Calculated properties

formula	space group	system	theory	remark	result
Sn4FeMn	I4/mcm	-	r²SCAN	-	g(EF) 0.27 per eV per atom
amorphous MgO/TiO2-doped SiO2 (17 mol% MgO and 7 mol% TiO2)	-	-	a learned potential	-	mass density 2.334 g/cm3; atomic density 68.456 atoms/nm³; average cation coordination 4.135
Be2CuAlTe4	I-42m	-	r²SCAN	-	volume 25 Å3/atom
Zn2AlO2N	Pca21	-	r²SCAN+rVV10	-	shear modulus G 65 GPa; E 174 GPa
Ga5Zn2Ti5	C2/m	-	r²SCAN	-	Ga 4p electron count per atom (filled states) 2.7; centroid of the occupied Ga 4p PDOS (EF = 0) -3.15 eV
GaBi3O6	P2_1/c	-	r²SCAN	has imaginary modes	maximum imaginary frequency in the phonon spectrum (given as negative) -81 cm^-1; max. phonon frequency 573 cm^-1; highest LO phonon frequency at Γ 562 cm^-1
La3Sb2Se	P-3m1	-	r²SCAN+rVV10	metallic, and in good metals electrons carry most of the heat	κe at room temperature (Wiedemann–Franz, r2SCAN) 21 W/(m·K); Pugh's ductility index (B/G) 1.77; vl 4.17 km/s; shear-wave speed cs 2.37 km/s; vm 2.63 km/s; ΘD 245 K; lower limit of lattice thermal conductivity 0.49 W/(m·K)
triclinic CaSi2O5	-	-	an estimate of Ce³⁺'s light (r²SCAN+U ΔSCF and a learned potential's force constants, scaled to measurement)	-	est. Ce(III) 5d-to-4f transition energy in emission 3.60 eV
Bi3Cs3Se5S	Cm	-	OFR2	doubtful: it includes the strain energy of another functional's geometry	ΔH_mix relative to CsBiSe2 (R3m) and CsBiS2 (R3m) 1.429 meV per atom
PaRbF6	Cmme	-	r²SCAN+rVV10	-	rate of change of the band gap with pressure -33.1 meV/GPa; theoretical dE_g/d ln V 0.35 eV; theoretical hydrostatic deformation potential of the lowest direct gap (dE/d ln V) 0.33 eV; B 10.6 GPa
RhHf3	Cmcm	cell parameters taken from Ti3Rh	HSE	-	theoretical VBM–CBM gap 0.0 eV
Au6Cu5Mg	Immm	-	r²SCAN	-	ωp 7.87 eV; root mean square (RMS) electron velocity on the Fermi surface 11.1 ×10⁵ m/s; product of resistivity and mean free path 9.07 ×10⁻¹⁶ Ω m²; smallest principal plasma frequency 7.51 eV; maximum Drude plasma frequency 8.15 eV; resistivity × MFP along the best axis 8.46 ×10⁻¹⁶ Ω m²